crystal & symmetry & system & method & remark & result & observed \\
\hline
Ra$_2$LaSbO$_6$ & R-3 & - & PBEsol & - & electron effective mass m* 0.36 m0 & - \\
Sr$_2$SiS$_4$ & P2$_1$/m & - & r2SCAN & - & EFG tensor eigenvalue V$_{zz}$ for Si 0.36 ×10²¹ V/m²; EFG asymmetry parameter η at the Si site 0.36 & - \\
Sr$_2$SiF$_8$ & C2/m & - & PBEsol & - & formation energy from the elements -3.63 eV/atom & - \\
Ba3Te2O9 & P63/mmc & K on Ba's site, site 4f at 1/3 2/3 0.56, in the growth that favours it most & r2SCAN with HSE06 band edges & further charges may be stable & formation energy in the 0 charge state with the Fermi level at the valence band maximum 1.79 eV; formation energy in the -1 charge state with the Fermi level at the valence band maximum 2.65 eV & - \\
SrNiHf2O6 & C2/m & - & r2SCAN+U & - & magnetic moment per atom 0.00 μB per atom & - \\
W-Mo compound W$_3$Mo & P2/m & - & PBEsol + spin-orbit coupling & - & phonon energy at which the cumulative resistivity at 77 K reaches 50% of its total 20 meV & - \\
silver chloride (Ag$_4$Cl$_5$) & P-1 & - & r2SCAN+rVV10 & - & ρ × λ (worst axis) 129 ×10⁻¹⁶ Ω m² & - \\
VB$_2$(10-11) (P6/mmm) deposited on Bi(0001) (R-3m) & - & - & r2SCAN+rVV10 & - & interface separation energy 1.02 J/m2; shortest nearest-neighbor distance across the interface 2.81 Å; contact potential difference Φ(VB$_2$) − Φ(Bi) 0.725 eV & - \\
rock salt lead monoselenide & Fm-3m & - & HSE06 & - & atomic volume 29.4 Å^3/atom & volume 28.45 Å³/atom (120 K, diffraction) \\
Pd2Zn3Si & Fd-3m & - & r2SCAN & - & formation energy from the elements -0.36 eV/atom & - \\
RbGaBrCl$_2$ & P1 & - & r2SCAN+D3(BJ)-ATM & doubtful: it includes the strain energy of another functional's geometry & mixing enthalpy with respect to C2/m RbGaCl$_3$ and C2/m RbGaBr$_3$ 0.984 meV per atom & - \\
CeMn3B2 & P6/mmm & - & PBEsol & - & density of states within about 0.2 eV of the Fermi energy 1.053 states/eV per atom; spin polarization around the Fermi energy -58.35 %; highest spin moment of any atom 1.446 Bohr magnetons & - \\
BaMg2IrAl & P4/mmm & - & r2SCAN & - & EFG tensor eigenvalue V$_{zz}$ for Ba 0.48 ×10²¹ V/m²; EFG asymmetry parameter η at the Ba site 0.00; size of the Ba NMR quadrupolar coupling C$_Q$ 2.72 MHz; frequency of the uppermost Ba NQR line 1.36 MHz; EFG tensor eigenvalue V$_{zz}$ for Mg -4.90 ×10²¹ V/m²; EFG asymmetry parameter η at the Mg site 0.19 & - \\
C$_{17}$H$_{11}$Cl$_3$N$_2$O$_3$ & P-1 & - & r2SCAN+rVV10 & - & convex hull distance ΔE$_{hull}$ 299 meV per atom; cohesion energy 5.15 eV/atom; D$_{calc}$ 1.68 g/cc & - \\
In-Bi compound InBi$_2$ & P2$_1$/m & - & r2SCAN+rVV10 & - & ε$_2$ at 3 eV excluding the intraband (Drude) term 16; ε$_2$ at 5 eV excluding the intraband (Drude) term 5.0 & - \\
CeCm4N5 & R-3m & - & r2SCAN & - & Cm–N nearest-neighbor distance 2.50 Å; Ce–N nearest-neighbor distance 2.51 Å & - \\
Sc-Mg-Rh-Ga compound ScMgRh$_4$Ga$_2$ & P4/mmm & - & r2SCAN & - & wavelength of the dip in reflectivity 460 nm; R at the reflectance dip 41 % & - \\
zinc tantalum oxide (Zn$_3$Ta$_2$O$_8$) & C2/c & - & HSE06 & - & calculated minimum direct energy gap 5.46 eV; calculated fundamental gap including spin–orbit effects 5.46 eV & band gap 4.5 eV (powder, UV-Vis diffuse reflectance) \\
gadolinium copper silicide (GdCuSi) & P6$_3$/mmc & - & r2SCAN & - & magnetic moment per atom 2.40 μB per atom & GdCuSi (AlB2 type, P6/mmm): saturation moment per atom 2.3 μB \\
nickel tin telluride (Ni$_2$SnTe) & P-6m2 & - & r2SCAN & - & ρ × λ (worst axis) 18.8 ×10⁻¹⁶ Ω m² & - \\
K-Li-In-Bi compound K$_2$LiInBi$_2$ & Ibam & - & r2SCAN+rVV10 & - & electron m* (∥ a) 0.36 m0; m$_e$* along c 0.88 m0; conduction-band effective mass along b 1.0 m0 & - \\
3C-gallium monophosphide & - & Mg$_{Ga}$–O$_{P}$ complex & HSE06 & - & acceptor ionization energy (-1/0) 1.68 eV; E$_c$ − ε(-1/0) 0.56 eV; ε(-2/-1) − E$_v$ 1.84 eV; E$_c$ − ε(-2/-1) 0.39 eV & - \\
Pd-Pt-In compound PdPtIn$_2$ & P4/mmm & - & r2SCAN & - & N_4d(E$_F$) of Pd in states/(eV·Pd atom) 0.20; N_5d(E$_F$) of Pt in states/(eV·Pt atom) 0.26; N_5s(E$_F$) of In in states/(eV·In atom) 0.084; N_5p(E$_F$) of In in states/(eV·In atom) 0.26 & - \\
InAs/Al$_{0.1875}$Ga$_{0.8125}$Sb interface, coherently strained to (001)-oriented InAs & - & - & HSE06 + spin-orbit coupling & - & conduction band offset ΔE$_c$ (positive if lower in InAs) 1.034 eV; valence band offset ΔE$_v$ (positive if lower in Al$_{0.1875}$Ga$_{0.8125}$Sb) -0.524 eV; calculated bandgap of InAs 0.300 eV; calculated bandgap of Al$_{0.1875}$Ga$_{0.8125}$Sb 0.810 eV & - \\
Y4AgCd & P4/mmm & - & r2SCAN & - & atomic volume 28.2 Å^3/atom & - \\
Ba-Y-Li-Ag compound Ba$_2$Y$_2$LiAg$_3$ & I4mm & - & SevenNet-l3i5 (machine-learned potential) & - & bulk modulus B$_0$ 30 GPa & - \\
dititanium trisulfide (Ti$_2$S$_3$) & P2$_1$/m & - & r2SCAN & - & N_3d(E$_F$) of Ti in states/(eV·Ti atom) 0.60; N_3p(E$_F$) of S in states/(eV·S atom) 0.048 & - \\
Ta-V-W compound Ta$_3$V$_2$W & Cmmm & on the lattice of Ta3Nb2W & PBEsol & - & frequency of the lowest Γ-point optical mode (negative values denote imaginary frequencies) 96.35 1/cm & - \\
Dy-Fe-Al compound Dy$_2$Fe$_{14}$Al$_3$ & R-3m & - & r2SCAN & - & formation energy from the elements -0.06 eV/atom & - \\
Co-Pt-Ni compound CoPt$_3$Ni$_4$ & Cm & Al$_{Pt}$ (site 3 of 3), 1 in 12 & PBEsol & - & unit cell dimension a 15.14 Å; length of lattice vector b 3.690 Å; lattice constant c 3.597 Å; average bond length at the dopant site (12 nearest neighbors) 2.561 Å; change in average atomic volume -0.681 % & - \\
titanium tin oxide (Ti$_2$SnO$_6$) & P-31m & Sn$_{Ti}$, in the growth that favours it most & r2SCAN with HSE06 band edges & - & formation energy (E$_F$ = E$_g$/2) 0.67 eV & - \\
double perovskite Cs2AgInF6 & Fm-3m & - & r2SCAN+rVV10 & - & shear modulus 17 GPa; Young's modulus 45 GPa & - \\